DFT results

According to r2SCAN+D4, Hg<sub>4</sub>O<sub>2</sub>BrF (space group No. 7) has a volumetric mass density of 9.48 g/cc and an energy above the convex hull of competing phases of 30 meV atom⁻¹.
According to r²SCAN, AlAs (external pressure of 6 GPa) has a hole effective mass m<sub>h</sub>* harmonically averaged over directions of 0.286 m0.
According to r²SCAN, NbRuSi (space group No. 216) has an E<sub>form</sub> of -0.4 eV per atom.
According to mBJ, rhombohedral NaN<sub>3</sub> (uniaxial [0001] strain of +2%) has a hole effective mass m<sub>h</sub>* harmonically averaged over directions of 3.056 m0.
At the PBEsol+DMFT at 600 K, paramagnetic level, AgBiCr<sub>2</sub>O<sub>6</sub> (space group No. 146) (double counting: following, kelvin: 600) shows a gap in the paramagnetic DMFT spectral function of 0.0 eV, a maximum persistent local magnetic moment along one axis in the paramagnetic state (DMFT) of 2.6 μB and a largest instantaneous local magnetic moment along one axis from DMFT of 2.88 μB.
According to HSE, K3NaO2 (space group P-4m2) has a computed energy gap of 3.0 eV.
According to DFT-LDA, ScNi (space group No. 63) has a volumetric mass density of 5.64 g/cc and an electronic DOS g(E<sub>F</sub>) of 0.73 per eV per atom.
At the r²SCAN level, ThPaW<sub>2</sub>B<sub>4</sub> (space group No. 31) (remark: the magnetic order is undecided) shows a net spin moment of 0.0 μB per atom.
At the DFT-LDA level, BCl<sub>3</sub> (space group No. 176) shows an inverse absorption coefficient α⁻¹ at 30.4 nm from time-dependent density functional theory of 299.2 nm, an inverse absorption coefficient α⁻¹ at 58.4 nm from time-dependent density functional theory of 11.5 nm, a reflectivity at 30.4 nm (TDDFT) of 0.25 %, a reflectivity at 58.4 nm (TDDFT) of 7.4 % and a 1/e absorption depth at 30.4 nm normalised to that at 58.4 nm of 26.1.
At the GGA-PBEsol level, Nb2C (space group P-3m1) shows a N(E) within ~0.4 eV of E<sub>F</sub> of 0.507 states/eV per atom, a Drude plasma energy ħω_p averaged over directions of 3.191 eV, a bare in-plane plasma frequency ω<sub>p</sub>,ab of 3.165 eV, a ħω_p,c of 3.242 eV, a direction-averaged resistivity scaling figure of merit (ρ<sub>0λ</sub>) of 19.42 10⁻¹⁶ Ω m² and a (ρλ)_ab of 19.36 10⁻¹⁶ Ω m².
At the GGA-PBEsol level, rutile SnO<sub>2</sub> (under biaxial strain of +4.5% in the (001) plane) shows a lowest ω<sub>opt</sub>(Γ) (< 0 if imaginary) of 135.8 cm^-1, a lattice thermal conductivity at 300 K, averaged over x, y and z of 26.86 W/m-K, a lattice contribution to the thermal conductivity normal to the c axis at 300 K of 17.48 W/m-K, a phonon thermal conductivity along the c-axis at 300 K of 45.63 W/m-K and a directionally averaged lattice thermal conductivity at 300 K without isotope scattering of 28.11 W/m-K. When unstrained SnO2 (P42/mnm) is measured, the thermal conductivity is 30.3 W/(m K) (ceramic, 311 K, 98% SnO2, bulk density 6.62 g/cm3) and the thermal conductivity is 98 W/(m K) (along c, 300 K). When unstrained SnO2 (rutile, P42/mnm) is measured, the thermal conductivity is 55 W/(m K) (in the basal plane).
At the r²SCAN level, La<sub>3</sub>BN<sub>4</sub> (space group No. 36) shows a volumetric mass density of 6.48 g/cc, an energy above the convex hull of competing phases of 6 meV atom⁻¹ and a cohesive energy of the solid of 6.20 eV per atom.